First-principles data

Compound & Space group & Case & Functional & Remark & Result & expt. \\
\hline
GaAl3O6 & #6 & neutral Ga interstitial, 30-site supercell, all Δμ = 0 relative to the elemental phases & PET-OMat-S (machine-learned potential) & - & E_f 6.5 eV & - \\
Ta2S5 & #12 & 2D sheet, 2 monolayers & PBE+D3(BJ) & - & cleavage energy 0.5 J m-2 & - \\
HfSnO4 & P21/m & (010) surface, 3.4 Å film & GGA-PBEsol & - & average nearest-neighbor distance 1.980 Å; z_max − z_min of the slab's atomic positions 2.895 Å; minimum nearest-neighbour distance 1.929 Å & - \\
Ta6Sn2B & #189 & - & r²SCAN & - & magnetic moment per atom 0.0 Bohr magnetons per atom & - \\
Li3Sb & #225 & - & r²SCAN & - & lattice parameter a 6.532 Å; volumetric mass density 3.399 g/cm3; average nearest-neighbor distance 2.828 Å & a = 6.572 Å (powder), density 3.29 g/cm³ (β) \\
TiMo & #67 & - & GGA-PBEsol & without LO-TO splitting & maximum zone-center phonon frequency (no LO-TO splitting) 233 cm^-1 & - \\
BaAu2O4 & #88 & - & r2SCAN+rVV10 & - & pressure dependence of the mean index of refraction d⟨n⟩/dP 1.91 10⁻³ per GPa; maximum stress-optic coefficient 31.8 per TPa; maximum acousto-optic figure of merit M_2 for longitudinal waves 14.17 10⁻¹⁵ s³/kg; highest value of the Brillouin figure n⁷p²/(ρv) 102.3 10⁻⁹ m² s/kg & - \\
inverse perovskite LiBaF3 & - & - & GGA-PBEsol & - & lowest zone-centre optic mode frequency (negative when imaginary) 130.7 cm^-1 & - \\
Hf2IrGe & Amm2 & - & r²SCAN & - & volumetric mass density 14.02 g/cm3; energy above the lowest-energy combination of other phases 16 meV atom⁻¹; cohesive energy 6.81 eV/atom; total DOS at the Fermi energy 0.39 per eV per atom & - \\
PtInSn & #216 & - & r2SCAN, from the optical spectrum & - & free-carrier plasma energy 6.79 eV & - \\
Y2H5Cl & R3m & - & HSE & - & calculated minimum direct band gap 2.45 eV & - \\
KCuNb2S4 & #160 & - & r²SCAN & - & volumetric mass density 4.75 g/cm3; cohesive energy 4.85 eV/atom & - \\